Fe2Al3Si (iron aluminum silicide) [Fd-3m, No. 227] | r2SCAN | zero-point volume expansion: 0.73 % of volume | mean atomic volume Vat (T = 300 K): 13.03 Å³/atom | mass density at room temperature: 4.69 g cm⁻³ | B_static: 135 GPa | modulus of hydrostatic compression at a temperature of 0 K: 130 GPa | modulus of hydrostatic compression at a temperature of 300 K: 127 GPa
Zr5AgSb3 [P63/mcm] | r2SCAN | zero-point volume expansion: 0.31 % of volume | mean atomic volume Vat (T = 300 K): 21.66 Å³/atom | mass density at room temperature: 7.92 g cm⁻³ | B_static: 120 GPa | modulus of hydrostatic compression at a temperature of 0 K: 119 GPa | modulus of hydrostatic compression at a temperature of 300 K: 116 GPa
Ti4ON3 [Pm-3m, No. 221] | r2SCAN | zero-point volume expansion: 0.78 % of volume | mean atomic volume Vat (T = 300 K): 9.63 Å³/atom | mass density at room temperature: 5.38 g cm⁻³ | B_static: 281 GPa | modulus of hydrostatic compression at a temperature of 0 K: 274 GPa | modulus of hydrostatic compression at a temperature of 300 K: 270 GPa
Ti3O [P-31c] | r2SCAN | zero-point volume expansion: 0.59 % of volume | mean atomic volume Vat (T = 300 K): 13.63 Å³/atom | mass density at room temperature: 4.86 g cm⁻³ | B_static: 165 GPa | modulus of hydrostatic compression at a temperature of 0 K: 162 GPa | modulus of hydrostatic compression at a temperature of 300 K: 160 GPa [lab value: volume 13.72 Å³/atom (diffraction)]